DFT results

We ran r2SCAN on the titanium vanadium nitride TiV2N (P4/nmm, No. 129) and found that its largest atom-resolved magnetic moment is 0.98 μB, its volume magnetization μ_0M is 0.00 T, its Fermi-level spin polarization magnitude is 0.00 % and its energy change from FM to the most stable non-FM ordering is -38 meV per magnetic atom.
When Co2Na3SbO6 (C2/m, No. 12) is calculated with r2SCAN+U (remark: the magnetic order is undecided), the largest atom-resolved magnetic moment is 2.62 μB, the volume magnetization μ_0M is 0.53 T and the energy change from FM to the most stable non-FM ordering is 0.0 meV per magnetic atom. Measurements on it find an ordered moment of 1.79 μB (for Co, 1.5 K, neutron powder diffraction).
When the rubidium chromium oxide Rb2Cr4O7 (P21/m, No. 11) is calculated with r2SCAN (remark: the magnetic order is undecided), the largest atom-resolved magnetic moment is 2.42 μB, the volume magnetization μ_0M is 0.00 T and the energy change from FM to the most stable non-FM ordering is -61 meV per magnetic atom.
When Ti33Ge2Si13 (F222, No. 22) is calculated with r2SCAN, the largest atom-resolved magnetic moment is 0.32 μB and the Fermi-level spin polarization magnitude is 3 %.
When Fe2O3 (C2/m) is calculated with r2SCAN+U, the largest atom-resolved magnetic moment is 3.91 μB, the volume magnetization μ_0M is 0.00 T and the energy change from FM to the most stable non-FM ordering is -255 meV per magnetic atom. In the lab, Fe2O3 (α, corundum, R-3c) shows an ordered moment of 5 μB (for Fe, approximate, neutron diffraction). In the lab, Fe2O3 (γ) shows a saturation magnetisation of 0.52 T (298 K).
When Co5SiB2 (I4/mcm, No. 140) is calculated with r2SCAN (remark: the magnetic order is undecided), the largest atom-resolved magnetic moment is 1.25 μB, the volume magnetization μ_0M is 0.86 T, the Fermi-level spin polarization magnitude is 3 % and the energy change from FM to the most stable non-FM ordering is 2 meV per magnetic atom.
We ran r2SCAN+rVV10 on the lanthanum titanium arsenide LaTiAs2 (P21/m, No. 11) (remark: the magnetic order is undecided) and found that its largest atom-resolved magnetic moment is 0.67 μB, its volume magnetization μ_0M is 0.10 T and its Fermi-level spin polarization magnitude is 62 %.
We ran r2SCAN+U on the zinc nickel oxide ZnNi2O4 (I41/a, No. 88) and found that its largest atom-resolved magnetic moment is 1.00 μB, its volume magnetization μ_0M is 0.34 T and its energy change from FM to the most stable non-FM ordering is 8 meV per magnetic atom.
When intermetallic NiPt3 (P63/mmc, No. 194) is calculated with r2SCAN (remark: the magnetic order is undecided), the largest atom-resolved magnetic moment is 1.18 μB, the volume magnetization μ_0M is 0.36 T, the Fermi-level spin polarization magnitude is 15 % and the energy change from FM to the most stable non-FM ordering is 5 meV per magnetic atom.
We ran r2SCAN on the iron aluminum germanide Fe9Al13Ge2 (P2/m, No. 10) and found that its largest atom-resolved magnetic moment is 1.17 μB, its volume magnetization μ_0M is 0.00 T, its Fermi-level spin polarization magnitude is 0.00 % and its energy change from FM to the most stable non-FM ordering is -25 meV per magnetic atom.
When the copper iron oxide CuFeO2 (P3m1, No. 156) is calculated with r2SCAN+U, the largest atom-resolved magnetic moment is 3.54 μB, the volume magnetization μ_0M is 0.00 T and the energy change from FM to the most stable non-FM ordering is -115.1 meV per magnetic atom. Measurements on CuFeO2 (delafosite, R-3m) find an ordered moment of 4.4 μB (for Fe). Measurements on CuFeO2 (delafossite, rhombohedral, R-3m) find a saturation moment per atom of 1.25 μB (powder, in a saturating field, 8 K, pulsed-field magnetization).
We ran r2SCAN on intermetallic FeCoPt2 (I4/mmm, No. 139) and found that its largest atom-resolved magnetic moment is 3.38 μB, its volume magnetization μ_0M is 1.28 T, its Fermi-level spin polarization magnitude is 34 % and its energy change from FM to the most stable non-FM ordering is 22 meV per magnetic atom.